Simulation summary

Calculations on rock-salt SnP (#225) with r2SCAN yield a mean linear thermal expansion coefficient at 300 K of 16.15 10⁻⁶/K, a mean Grüneisen parameter at 300 K of 2.135, a heat capacity at constant pressure at 300 K of 49.46 J/(mol K) and an entropy at 298.15 K of 70.86 J/(mol K).

Calculations on rock-salt CaSe (Fm-3m) with PBEsol yield a mean linear thermal expansion coefficient at 300 K of 14.64 10⁻⁶/K, a mean Grüneisen parameter at 300 K of 1.467, a heat capacity at constant pressure at 300 K of 48.48 J/(mol K) and an entropy at 298.15 K of 69.68 J/(mol K). Measurements on it find a heat capacity of 11.5 cal/(mol K) (298.15 K) and a standard entropy of 67 J/(mol K) (B1, 298.15 K).

Calculations on RuAl (R-3m) with PBEsol yield a mean linear thermal expansion coefficient at 300 K of 7.862 10⁻⁶/K, a mean Grüneisen parameter at 300 K of 1.828, a heat capacity at constant pressure at 300 K of 45.88 J/(mol K) and an entropy at 298.15 K of 51.36 J/(mol K).

With r2SCAN, we obtain for InYP$_{2}$O$_{8}$ (#119) a mean linear thermal expansion coefficient at 300 K of 5.333 10⁻⁶/K, a thermal expansion coefficient across the c axis at 300 K of 5.611 10⁻⁶/K, a thermal expansion coefficient along the c axis at 300 K of 4.776 10⁻⁶/K, a mean Grüneisen parameter at 300 K of 0.975, a heat capacity at constant pressure at 300 K of 199.6 J/(mol K) and an entropy at 298.15 K of 190.3 J/(mol K).

Calculations on chalcopyrite MgSnAs2 (I-42d) with PBEsol yield a mean linear thermal expansion coefficient at 300 K of 3.248 10⁻⁶/K, a mean Grüneisen parameter at 300 K of 0.355, a heat capacity at constant pressure at 300 K of 93.44 J/(mol K) and an entropy at 298.15 K of 143.36 J/(mol K).

Calculations on ReOs (Pmma) with PET-OMAD-S (machine-learned potential) yield a mean linear thermal expansion coefficient at 300 K of 4.941 10⁻⁶/K, a mean Grüneisen parameter at 300 K of 1.922, a heat capacity at constant pressure at 300 K of 48.06 J/(mol K) and an entropy at 298.15 K of 68.22 J/(mol K).

Calculations on rock-salt ThN (Fm-3m) with PBEsol yield a mean linear thermal expansion coefficient at 300 K of 5.633 10⁻⁶/K, a mean Grüneisen parameter at 300 K of 1.475, a heat capacity at constant pressure at 300 K of 45.26 J/(mol K) and an entropy at 298.15 K of 57.00 J/(mol K). When it is measured, the linear thermal expansion coefficient is 7.39 10⁻⁶/K (295 to 1173 K, lattice parameter against temperature), the heat capacity is 45.2 J/(mol K) (298 K) and the standard entropy is 57.3 J/(mol K) (cubic, 298 K).

With PET-OMAD-S (machine-learned potential), we obtain for K3LaY2Te6 (C2/m) a mean linear thermal expansion coefficient at 300 K of 19.86 10⁻⁶/K, a mean Grüneisen parameter at 300 K of 1.426, a heat capacity at constant pressure at 300 K of 300.7 J/(mol K) and an entropy at 298.15 K of 553.4 J/(mol K).